Calculated properties

DFT (r2SCAN) predicts that CHf₃Rh in Cmcm, no. 63 has a bulk elastic modulus of 174 GPa.

DFT-PBEsol predicts that Al₂GaZr in P4/mmm, no. 123 has an atomic volume of 16.7 Å^3/atom.

DFT (r2SCAN) predicts that Ca2ScRh4As3 in P-4m2 has a CIE L* of 73, a color coordinate a* of 4, a yellowness (b*) of 1 and a chroma C* of 4.

r2SCAN+rVV10 predicts that GdHoH2I4 in P-6m2 has an energy separation to the next valence band of the same spin of 0.21 eV.

DFT (r2SCAN) predicts that SrAu2Sn2 in P21/m has a 46 component of the elastic stiffness tensor in Voigt notation of -4.5 GPa.

DFT (r2SCAN) predicts that Ba3SmIr2O9 in P63/mmc has an atomic volume of 14.9 Å^3/atom. Experiment gives it a volume of 14.98 Å³/atom (diffraction).

DFT (r2SCAN) predicts that AgBaMgSn₂ in I4̄m2, no. 119 has a 11 component of the elastic stiffness tensor in Voigt notation of 83.5 GPa, a 12 component of the elastic stiffness tensor in Voigt notation of 23.4 GPa, a 13 component of the elastic stiffness tensor in Voigt notation of 31.0 GPa, a 33 component of the elastic stiffness tensor in Voigt notation of 82.3 GPa, a 44 component of the elastic stiffness tensor in Voigt notation of 31.5 GPa and a 66 component of the elastic stiffness tensor in Voigt notation of 23.4 GPa.

DFT (r2SCAN) gives the (110) surface plane of Ge₂Sc₅ in C2/c, no. 15 a γ_surf of 1.38 J/m^2.